Calculated properties

Task: estimate the PET-OMAD-S (machine-learned potential) result for In4CuIr in P4/mmm, no. 123.
Answer: lowest optical phonon at the zone centre (negative if imaginary) 79.28 cm⁻¹

Q: What does optB86b-vdW give for Bi2Tl in P6/mmm, no. 191?
A: The density is 10.94 g/cm³ and the states at Fermi level is 0.503 per eV per atom.

Task: estimate the r²SCAN+rVV10 with HSE06 band edges result for the BaO2(001) (I4/mmm)/Ca2Ga2O5(110) (Ima2) heterojunction.
Answer: valence offset (film less substrate) -0.19 eV and conduction offset (film less substrate) -0.34 eV

Task: estimate the hybrid DFT (HSE06) result for KSbS2 in C2/c, no. 15.
Answer: calculated least direct gap 2.25 eV and calculated band gap with spin-orbit coupling 2.13 eV
Experimentally, it has a band gap of 1.67 eV (polycrystal, 300 K, database entry flagged as not calculated).

Task: estimate the r²SCAN+U+rVV10 result for Na2Fe2Cl7 in P21.
Answer: mean Bader charge (Na) 0.89 e, mean Bader charge (Fe) 1.49 e and mean Bader charge (Cl) -0.68 e

Q: What does r²SCAN+rVV10 give for a PdSe(001) (P42/mbc)/Cu2ZnGeSe4(001) (I-42m) stack?
A: The shortest distance across is 2.45 Å.

Q: What does hybrid DFT (HSE06) give for the complex formed by the H interstitial and Ti substituting for Si in 4H-SiC in P63mc, no. 186?
A: The transition level above valence band (+1/-1) is 1.83 eV and the transition level below conduction band (+1/-1) is 1.31 eV.

Q: What does r²SCAN+rVV10 with HSE06 band edges give for the AgInSe2(103) (I-42d)/CuScO2(10-10) (P63/mmc) heterojunction?
A: The valence offset (film less substrate) is 0.621 eV and the conduction offset (film less substrate) is -2.15 eV.

Task: estimate the DFT (r2SCAN) result for Ti2VRh in P4/mmm.
Answer: magnon bandwidth 398 meV

Q: What does hybrid DFT (HSE06) give for a neutral Te-site vacancy (next to 4 Zn) in Zn2Be2STe3 in P-4m2, no. 115 (32-atom cell, from the pure elements) (remark: doubtful: it includes the strain energy of another functional's geometry)?
A: The formation energy is 3.00 eV.

Task: estimate the OFR2 result for Co5Al3 in Im-3m.
Answer: density of states within about 0.2 eV of the Fermi level 0.659 states/eV per atom, spin polarisation near the Fermi level -32.14 % and largest spin moment on one atom 1.887 μB

Q: What does DFT (LDA) give for CrBaS2 in P4/nmm, no. 129?
A: The formation energy is -1.34 eV/atom.

Task: estimate the DFT (r2SCAN) result for AlCo5Ti4 in P4/mmm, no. 123.
Answer: elastic constant (C11) 279 GPa, elastic constant (C12) 106 GPa, elastic constant (C13) 104 GPa, elastic constant (C33) 286 GPa, elastic constant (C44) 100 GPa and elastic constant (C66) 104 GPa

Q: What does DFT (r2SCAN) give for NiZr2GeSi in C2/m, no. 12?
A: The elastic constant (C44) is 113 GPa, the elastic constant (C55) is 90.9 GPa, the elastic constant (C66) is 98.6 GPa, the elastic constant (C15) is -13.0 GPa, the elastic constant (C25) is 15.7 GPa and the elastic constant (C35) is 3.8 GPa.

Q: What does DFT (r2SCAN) give for a neutral Cd-on-Hg antisite (site 1 of 2) in ZnHg2Cd2S5 in Cm, no. 8 (50-atom cell)?
A: The mean outward shift of the defect site's first shell of neighbours is -0.021 Å and the largest shift of a host atom is 0.026 Å.

Task: estimate the r²SCAN+U shifted to the HSE06 gap result for Sc2NiNa3O6 in C2/m, no. 12.
Answer: refractive index at 589 nm (at 30° from c) 1.97, refractive index at 589 nm (at 6° from b) 2.18 and refractive index at 589 nm (at 13° from a) 2.36

Q: What does vdW-DF-cx give for Au3Tm in Pmmn, no. 59?
A: The volume is 18.7 Å³/atom.
Measurements on it find a volume of 18.83 Å³/atom (diffraction).

Task: estimate the DFT (r2SCAN) result for AuAg3La4 in Pm, no. 6.
Answer: colour CIELAB (L*) 79, colour CIELAB (a*) 3, colour CIELAB (b*) 11 and colour CIELAB (C*) 11

Q: What does DFT (r2SCAN) give for Y4SiCSb in Cmcm, no. 63?
A: The resistivity times mean free path along worst axis is 31.6 ×10⁻¹⁶ Ω m².

Task: estimate the r²SCAN+rVV10 result for OsCl2F3 in P-1, no. 2.
Answer: energy above hull 25 meV/atom, cohesive energy 3.73 eV/atom, density 4.65 g/cm³ and formation energy with spin-orbit coupling -1.415 eV/atom

Q: What does DFT (r2SCAN) give for In3P2As in Cm, no. 8?
A: The hole mass (harmonic mean over directions) is 0.128 m_e.

Task: estimate the r²SCAN + SOC result for electron transport in Au2ZnF8 in P21/c, no. 14.
Answer: highest power factor over relaxation time (300 K) 19 ×10¹⁰ W/(m K² s), highest power factor over relaxation time (600 K) 35 ×10¹⁰ W/(m K² s) and highest power factor over relaxation time (900 K) 41 ×10¹⁰ W/(m K² s)

Q: What does DFT (r2SCAN) give for the (102) surface of BaCuTeF in P4/nmm?
A: The surface ionization energy is 3.22 eV.

Task: estimate the DFT (r2SCAN) result for B2 HgLu.
Answer: phonon energy below which half of the resistivity at 77 K lies 6.4 meV

Q: What does r²SCAN and HSE06 give for Ga2MnSeS3 in P1, no. 1?
A: The strongest infrared line is 321 cm-1, the strongest infrared line's intensity is 544 km/mol, the total infrared intensity is 2013 km/mol and the highest polar longitudinal frequency is 383 cm-1.

Q: What does hybrid DFT (HSE06) give for MnTi3V2(PO4)6 in R3?
A: The sizes of the largest moments within atomic spheres (Mn) is 4.14 μB and the sizes of the largest moments within atomic spheres (V) is 2.33 μB.

Task: estimate the TASK result for B19 AuTi martensite (+1.5% uniaxial strain along [010]).
Answer: calculated band gap 0.00 eV

Task: estimate the DFT (r2SCAN) result for Zr3HfO8 in Pmm2 (+4.5% shear strain between [100] and [010]) (remark: doubtful).
Answer: hole mass (harmonic mean over directions) 1.204 m_e

Task: estimate the r²SCAN+rVV10 with HSE06 band edges result for vanadium substituting for Bi in Bi2AgSe3Cl in P21/m, no. 11 (site 2e at 0.53 0.25 0.34).
Answer: zero phonon line (electron capture at charge +1) 0.62 eV, relaxation energy (electron capture at charge +1) 0.43 eV, mean phonon energy (electron capture at charge +1) 23 meV, lower bound on the Huang Rhys factor (electron capture at charge +1) 18.8 and classical barrier to nonradiative capture (electron capture at charge +1) 0.02 eV

Q: What does hybrid DFT (HSE06) give for Pt5Ni in Cmmm, no. 65?
A: The calculated band gap is 0.00 eV.

Task: estimate the r²SCAN+rVV10 result for AgCaSb in P63mc, no. 186 (at 300 K).
Answer: median free path (heat carriers) 19 nm, median speed (heat carriers) 2.0 km/s and median lifetime (heat carriers) 9.2 ps

Task: estimate the hybrid DFT (HSE06) result for Pd6Ba2GeAs in R-3m, no. 166.
Answer: lowest optical phonon at the zone centre (negative if imaginary) 51.36 cm⁻¹